antifluorite Li2S, gap: HSE06, wavelength: 589, thickness: 500 | r2SCAN with independent particles and HSE06's gap, at long wavelengths | static refractive index in the independent-particle approximation 1.94 | long-wavelength birefringence in the independent-particle approximation 0.000
Ra2Hg2Pb intermetallic (Immm, No. 71) | r2SCAN+rVV10 | density 9.69 g/cm³ | decomposition energy ΔEd (compound minus competing phases) 59 meV/atom | E_coh per atom 2.12 eV per atom | density of states at the Fermi level 0.67 per eV per atom
AlBP2 (P-4m2) | PBE+D3 | calculated Eg 0.7 eV
AlOBr (Pca2_1, No. 29) | hybrid DFT (HSE06) | calculated minimum direct band gap 4.26 eV
9R-ZnS, (11-20) slab, 7.5 Å thick film | DFT (PBE) (remark: doubtful: it includes the strain energy of another functional's geometry) | surface formation energy 0.4 J m-2
CoS2O7 (C2, No. 5) | constrained RPA (on PBEsol's bands without spin) | Hubbard parameter U of the frontier d bands in the constrained random-phase approximation 5.6 eV | cRPA Hund's coupling J for the frontier d bands 0.58 eV | cRPA U/W ratio of the frontier d bands 4.84 | energy cost of moving an electron between two ions divided by the hopping broadening of its orbitals 11.28
ZnInAlS3 (R3m) | DFT (r2SCAN) | formation energy per atom -0.9 eV per atom
CaFeVO4 (Pnma) | r2SCAN+U | volume 13 A^3/atom
Pb2Mn7O9 (Amm2) | r2SCAN+U | volume 15 A^3/atom
CsCl-type MgRh (Pm-3m) | DFT (PBEsol) | density 7.210 g/cm³ | average distance from each atom to its closest neighbor 2.670 Å | length of lattice vector a 3.083 Å | mean distance d_avg of the 8 nearest atoms from the Rh site 2.670 Å; vs observed: a = 3.099 Å (diffraction)
chromium technetium oxide CrTcO4 (I4_1md, No. 109) | r2SCAN+U | density 5.71 g/cm³ | decomposition energy ΔEd (compound minus competing phases) -29 meV/atom | density of states at the Fermi level 0.15 per eV per atom
kesterite Ag2ZnGeS4 | DFT (r2SCAN) | high-frequency dielectric constant 6.48 | lowest zone-center optical phonon frequency 31 cm⁻¹ | wavenumber of the highest vibrational mode at the Brillouin zone center with TO–LO splitting 396 cm⁻¹
K2PdI2Br4 (I4/mmm, No. 139) | r2SCAN with spin-orbit coupling | spin splitting at the top of the valence band with the r2SCAN meta-GGA 0.000 meV | Rashba parameter at the VBM (r2SCAN) 0.00 eV Å | CB-edge spin splitting Δc from r2SCAN 0.000 meV | r2SCAN Rashba coefficient αR at the CBM 0.00 eV Å | r2SCAN VBM valley splitting 0.000 meV
tungsten telluride WTe2 (Pnma, No. 62) | DFT (r2SCAN) | density 8.72 g/cm³ | decomposition energy ΔEd (compound minus competing phases) -66 meV/atom | E_coh per atom 4.29 eV per atom | density of states at the Fermi level 0.11 per eV per atom; vs observed: WTe2 (orthorhombic, Pmn21): density = 9.43 g/cm³ (298 K)
TiBeB4 (P6/mmm) | DFT (r2SCAN) | formation energy per atom -0.4 eV per atom
InSn intermetallic (Pmmm, No. 47) | DFT (r2SCAN) | formation energy per atom 0.1 eV per atom